Simulation summary

1. In2BiSe (R-3m), with the lattice vectors of In2BiTe: MACE-MPA-0 (machine-learned potential) polycrystalline shear modulus in the Voigt-Reuss-Hill approximation 8.25 GPa, Young's modulus (Voigt–Reuss–Hill average) 22.40 GPa, elastic stiffness coefficient c11 34.90 GPa, elastic stiffness coefficient c12 23.35 GPa, elastic stiffness coefficient c13 21.37 GPa, elastic stiffness coefficient c33 34.43 GPa
2. Sb8Te9 (R-3m): HSE06+SOC conductivity-to-relaxation-time ratio (undoped, a direction, 300 K) 3.1 ×10¹⁸ per Ω m s, conductivity-to-relaxation-time ratio (undoped, a direction, 600 K) 5.4 ×10¹⁸ per Ω m s, conductivity-to-relaxation-time ratio (undoped, a direction, 900 K) 7.9 ×10¹⁸ per Ω m s
3. NaAgCdGeSe4 (I-4), uniaxially strained by +1% along [100], zero transverse strain: HSE06 computed minimum direct band gap 1.810 eV, strain energy E_s 0.481 meV atom⁻¹, uniaxial tensile stress (negative in compression) 0.553 GPa
4. Ga2AlNP2 (Imm2), -1% biaxial strain in the (001) plane: N12 V/N 16 Å³/atom
5. Sr2SnBi2 (Immm): r2SCAN+rVV10 energy width of the hyperbolic regime 0.60 eV, CIELAB chroma 2, CIE L* 76.8, colour coordinate a* 1, colour coordinate b* -2, smallest eigenvalue of the plasma frequency tensor 1.95 eV
6. U4C2N (R-3m): r2SCAN U–C nearest-neighbor distance 2.48 Å, U–N nearest-neighbor distance 2.48 Å
7. NpSbTe4 (C2/m): r2SCAN+rVV10 tellurium 5s occupation number per atom 1.8, tellurium 5s band centre (filled states only, Fermi level at zero) -10.33 eV, tellurium 5p occupation number per atom 4.2, tellurium 5p band centre (filled states only, Fermi level at zero) -1.82 eV
8. Na5VO5(1 0 0) slab (Pbcm), outermost layer a half layer of Na2O2, subsurface 2 O: r2SCAN surface energy 0.6 J m⁻²
9. Ta2VMo (Fm-3m): BEEF-vdW lowest zone-centre optic mode frequency (negative when imaginary) 146.7 cm⁻¹
10. Sn3PbO8 (Pm): CAM-B3LYP computed minimum direct band gap 4.906 eV, median of the energy distribution of optical transitions 12.66 eV
11. Zr2Hf4TaMoGe4 (I4mm): PET-OMAD-S (machine-learned potential) lowest zone-centre optic mode frequency (negative when imaginary) 24.35 cm⁻¹
12. La2Th2Ge3(1 0 0) slab (I2_13): r2SCAN surface energy 1.1 J m⁻²
13. CdHgSe2 (P-4m2), under 8 GPa pressure: PBEsol lowest zone-centre optic mode frequency (negative when imaginary) -26.94 cm⁻¹
14. Sr2TeI2 (P-3m1): r2SCAN+rVV10 average second-order on-site IFC of Sr atoms 65 N/m, average second-order on-site IFC of Te atoms 67 N/m, average second-order on-site IFC of I atoms 42 N/m
15. Rb2UPuSe4 (P2/m): r2SCAN+rVV10 U 6d PDOS at E_F (states/eV/U atom) 0.12, U 5f PDOS at E_F (states/eV/U atom) 0.45, Pu 6d PDOS at E_F (states/eV/Pu atom) 0.058, Pu 5f PDOS at E_F (states/eV/Pu atom) 1.60, Se 4p PDOS at E_F (states/eV/Se atom) 0.027
16. Mg3TeSe2 (Cc), magnesium-site samarium, crystallographic site 4a located at 0.03, 0.24, 0.5: r2SCAN+rVV10 with HSE06 band edges (remark: further charges may be stable) luminescence band width at 300 K for capture of a hole by the defect with charge 0 0.33 eV
17. Cs4Mg3Cl10 (I4/mmm): HSE06 computed min. direct gap 6.08 eV, computed SOC-corrected band gap 5.83 eV
18. ZrNi2Zn (P6_3/mmc): r2SCAN average Bader volume of Zr 13.7 Å3, average Bader volume of Ni 14.8 Å3, average Bader volume of Zn 13.8 Å3
19. chalcopyrite ZnGeSb2, wavelength: 633, thickness: 10: PBEsol (remark: only rough, in a semimetal) plasma frequency anisotropy ω_p,mid/ω_p,max along the principal axes 0.95
20. mercuric molybdate (C2/c), 600 K: r2SCAN median group velocity of heat-carrying phonons along the direction of lowest thermal conductivity 1.2 km/s, median heat-carrier lifetime in the least thermally conductive direction 5.0 ps
21. Ga2Se2S (Cc): r2SCAN elastic stiffness C11 55.6 GPa, elastic stiffness C12 15.0 GPa, elastic stiffness C13 19.3 GPa, elastic stiffness C22 48.0 GPa, elastic stiffness C23 25.8 GPa, elastic stiffness C33 101 GPa
22. Hf3S4Se2 (P31m), 2D sheet, 1-layer: HSE06+D3 computed energy gap 1.8 eV
23. Ba2GaBi5 (I4mm): r2SCAN+rVV10 mean atoms-in-molecules (AIM) charge on Ba 1.26 e, mean atoms-in-molecules (AIM) charge on Ga -0.13 e, mean atoms-in-molecules (AIM) charge on Bi -0.48 e
24. CsAgCdTe2 (I-4m2): PET-OMat-S+D3(BJ) (machine-learned potential) lowest zone-centre optic mode frequency (negative when imaginary) 27.76 cm⁻¹
25. BiSiTe3 (R-3): HSE06 computed min. direct gap 1.24 eV, computed SOC-corrected band gap 0.40 eV, computed minimum direct band gap with spin-orbit coupling 0.40 eV; vs measured: band gap = 0.25 eV (infrared absorption edge)
26. Sr2Mn2O5 (Pbam), 300 K: r2SCAN+U frequency ω at which the normalized cumulative κ_L reaches 50% 77 cm⁻¹, frequency ω at which the normalized cumulative κ_L reaches 90% 258 cm⁻¹
27. BaLa2Co (R3m): BEEF-vdW V/N 37 Å³/atom
28. cuprous telluride (P-3m1): r2SCAN+D4 heat of formation 0.3 eV atom⁻¹; vs measured: Cu2Te (phase not stated): formation enthalpy = -0.145 eV/atom (298 K)
29. Co3Ni3Rh2 (Pmmn): r2SCAN resistivity × MFP, worst axis 14.9 ×10⁻¹⁶ Ω m², spin polarization of the current 62 %
30. La2PdCu3Sn4 (P-4m2): r2SCAN La 5d PDOS at E_F (states/eV/La atom) 0.64, La 4f PDOS at E_F (states/eV/La atom) 0.10, Pd 4d PDOS at E_F (states/eV/Pd atom) 0.29, Cu 3d PDOS at E_F (states/eV/Cu atom) 0.11, Sn 5s PDOS at E_F (states/eV/Sn atom) 0.059, Sn 5p PDOS at E_F (states/eV/Sn atom) 0.39
31. Cs2Hg6S7 (P4_2nm): r2SCAN0 computed energy gap 2.3 eV; vs measured: band gap = 1.63 eV (single crystal, direct, undoped)
32. La2RhPt3Sn4 (P-4m2): PET-OMAD-S (machine-learned potential) (remark: without LO-TO splitting) highest-frequency Γ mode without LO–TO splitting 205 cm⁻¹